Computed values

| Crystal | Space group | Case | Method | Remark | Result | experiment |
|---|---|---|---|---|---|---|
| YPdPt2Ge2 | P-3m1, No. 164 | - | r2SCAN | - | average Bader volume of Y 15.0 Å^3; average Bader volume of Pd 15.6 Å^3; average Bader volume of Pt 22.7 Å^3; average Bader volume of Ge 15.0 Å^3 | - |
| LaSn2Ge | P4/mmm, No. 123 | - | r2SCAN | - | number of electrons in occupied 5p states per Sn atom 2.3; band center ε_5p − E_F of occupied Sn states -2.86 eV; number of electrons in occupied 4s states per Ge atom 1.6; band center ε_4s − E_F of occupied Ge states -7.97 eV; number of electrons in occupied 4p states per Ge atom 2.5; band center ε_4p − E_F of occupied Ge states -2.40 eV | - |
| Hf2ZrNi4Sb4 | I-42m, No. 121 | - | r2SCAN+rVV10 | - | V/N 19.7 Å^3/atom | - |
| amorphous Ta52Al48 oxide | - | - | r2SCAN+rVV10 | a learned potential made the glass; this method failed its lab check; its conductivities tend to be low | vibrational thermal conductivity at 100 K in the Allen–Feldman model 0.344 W/mK; vibrational thermal conductivity at 150 K in the Allen–Feldman model 0.496 W/mK; vibrational thermal conductivity at 200 K in the Allen–Feldman model 0.611 W/mK; vibrational thermal conductivity at 250 K in the Allen–Feldman model 0.698 W/mK; vibrational thermal conductivity at 400 K in the Allen–Feldman model 0.850 W/mK; vibrational thermal conductivity at 500 K in the Allen–Feldman model 0.901 W/mK | - |
| Sc6YInO12 | R-3 | - | PBEsol | - | lowest optical phonon frequency at Γ (imaginary shown as negative) 110.4 cm⁻¹; direction-averaged optical dielectric constant 4.571; directionally averaged long-wavelength refractive index 2.138; optical birefringence (extraordinary minus ordinary) 0.001 | - |
| Cs4RbCuO2Se | P4/mmm, No. 123 | - | PBEsol | - | calculated band gap E_g 0.77 eV | - |
| Mg3HgS3Te | Pmm2 | - | PET-MAD-S 1.6 (machine-learned potential) | without LO-TO splitting | highest-frequency Γ mode without LO–TO splitting 358 cm⁻¹ | - |
| BiSbSeTe2 | R3m, No. 160 | - | PET-OMat-S+D3(BJ) (machine-learned potential) | - | single-crystal elastic constant C44 23.63 GPa; Voigt-Reuss-Hill Poisson ratio ν_VRH 0.293 | - |
| Ruddlesden–Popper Sr3Ti2O7 | I4/mmm, No. 139 | - | DD-r2SCANH | - | calculated band gap E_g 3.93 eV | band gap = 3.22 eV (powder, photoelectrochemical photocurrent spectrum) |
| Cs4Sn2Te7 | C2/c, No. 15 | - | r2SCAN+rVV10 | - | formation energy relative to the convex hull 6 meV per atom; energy of cohesion 2.94 eV atom⁻¹; mass density 4.66 g/cm3; SOC-corrected formation energy -0.819 eV atom⁻¹ | Cs4Sn2Te7 (monoclinic): density = 4.64 g/cm³ (calculated from lattice parameters, X-ray) |
| BaCu2S2 | I4/mmm | (001) surface, ending in half a plane of Ba over S, from the bulk band edges | HSE06 | The ionisation energy lies outside the usual range, so it may be wrong | valence band maximum below the vacuum level 1.48 eV | - |
| WMo3S6Te2 | P3m1 | +2.4% biaxial strain in the (0001) plane, other dimensions held | r2SCAN+rVV10 | - | mean nearest-neighbour (NN) spacing 2.484 Å; minimum first-shell coordination distance d_min of S 2.426 Å; longest S bond length in the first coordination shell 2.447 Å | - |